Formula, Symmetry, System, Method, Average volume per atom [Å³ per atom], lab value
ThPt5Sb, R-3m, -, DFT (r2SCAN), 18.6, -
AuGa, Pm-3m, -, DFT (r2SCAN), 17.5, AuGa (Pnma): volume 17.14 Å³/atom (diffraction)
RbMgHF2, Pmma, -, r²SCAN+rVV10, 13.3, -
Ta2WCAs, Cmcm, -, DFT (r2SCAN), 14.4, -
YB3O6, P6_3/m, -, DFT (r2SCAN), 15.3, -
ScBN2, Cm, -, PET-OMAD-S (machine-learned potential), 11.2, -
ThPS, Imma, -, DFT (r2SCAN), 21.6, -
alpha-Sn, -, -2.4% uniaxial strain along [110], AM05, 34.9, unstrained Sn (Fd-3m): volume 34.19 Å³/atom (diffraction)
3C-GaP, -, at 2 GPa, DFT (PBE), 20.5, GaP (F-43m) at ambient pressure: volume 20.24 Å³/atom (diffraction)
zinc-blende BP, -, -, DFT (PBE), 11.7, volume 11.68 Å³/atom (diffraction)
LiAl(CO3)2, R-3, -, r²SCAN+rVV10, 8.5, -
HfTiO4, Pnc2, -, DFT (r2SCAN), 11.3, -